Calculated properties

Formula  Symmetry  System  Theory  Remark  Result  expt.
β-GaS  No. 194  -  rVV10  -  aggregate shear modulus 21.2 GPa; polycrystalline elastic modulus E 53.3 GPa; effective isotropic Poisson ratio 0.256; stiffness matrix element C11 106 GPa; stiffness matrix element C12 28.4 GPa; stiffness matrix element C13 12.1 GPa  C11 = 122 GPa (Brillouin scattering by Polian et al.), C12 = 33.4 GPa (Brillouin scattering by Polian et al.), C13 = 15 GPa (295 K, ultrasound)
AgZn4Ga  C2/m  -  DFT-r2SCAN  -  B_0 69 GPa  -
BaCrS2  No. 129  -  DFT-r2SCAN  -  ⟨q_Bader⟩(Ba) 1.49 e; ⟨q_Bader⟩(Cr) 1.13 e; ⟨q_Bader⟩(S) -1.31 e  -
Ti4Ta2Nb  P-1  -  DFT-r2SCAN  -  density of electronic states at ε_F 1.41 per eV per atom  -
W2Ni3Si  No. 194  -  DFT-r2SCAN  metallic, and in good metals electrons carry most of the heat  B/G 1.80; speed of longitudinal sound waves 6.17 km s⁻¹; shear-wave speed c_s 3.49 km s⁻¹; average speed of sound 3.88 km s⁻¹; Debye characteristic temperature 504 K; theoretical minimum κ_L 1.4 W m⁻¹ K⁻¹  -
WB(110)–Rh(111) interface  -  -  r2SCAN+rVV10  this method failed its lab check  ideal work of separation 4.61 J/m^2; interfacial work of adhesion (bounded above by 2γ of the metal) 4.61 J/m^2; Young's contact angle 43 deg  -
Nb3Fe5Co3Al  P3m1  -  DFT-r2SCAN  -  nearest-neighbour Co–Co distance 2.33 Å; nearest-neighbour Fe–Co distance 2.35 Å; nearest-neighbour Fe–Fe distance 2.40 Å; nearest-neighbour Co–Al distance 2.73 Å; nearest-neighbour Nb–Fe distance 2.77 Å; nearest-neighbour Nb–Co distance 2.81 Å  -
TaO2(110) [P4_2/mnm]/ZnSiAs2(100) [I-42d] junction  -  -  r2SCAN+rVV10  -  shortest interatomic distance across the interface 1.67 Å; interfacial dipole energy -0.39 eV  -
Sc5Bi4Se  No. 139  -  r2SCAN+rVV10  -  nearest-neighbour Sc–Se distance 2.72 Å; nearest-neighbour Sc–Bi distance 2.91 Å  -
Y2Ru2B2C  C2/m  -  DFT-r2SCAN  -  ω_p 3.39 eV; RMS Fermi velocity 4.33 ×10⁵ m/s; interconnect figure of merit ρλ 20.2 ×10⁻¹⁶ Ω m²; smallest intraband plasma frequency 1.73 eV; highest plasma frequency ω_p in any direction 4.66 eV; product of resistivity and electron mean free path along the most favourable axis 11.8 ×10⁻¹⁶ Ω m²  -
Ba3La2Cr2Ti3O15  No. 65  -  r2SCAN+U  -  electron effective mass 2.00 mₑ  -
CuGa2O(SeO3)3  No. 53  -  r2SCAN shifted to the HSE06 gap  -  E_onset (direct absorption, α = 1/μm) 3.52 eV; computed optical absorption onset relative to E_g 0.12 eV; α_direct at λ = 589 nm 0.00 per μm; ideal solar cell efficiency for a 0.5 μm thick absorber with direct absorption only 1.0 %  -
AlSbSiS  No. 156  in the AlAsSiS lattice  r2SCAN+D3(BJ)  -  average nearest-neighbor distance 2.373 Å; average Sb-site bond length (3 nearest neighbors) 2.498 Å  -
LaAgO  No. 129  -  BLYP  -  E_f -2.19 eV per atom  -
K3O  No. 12  -  r2SCAN+rVV10  -  mean atomic volume 39.8 Å^3/atom  -
CaAuCu4  No. 216  -  DFT-r2SCAN  -  bulk resistivity at room temperature 12.4 μΩ-cm  -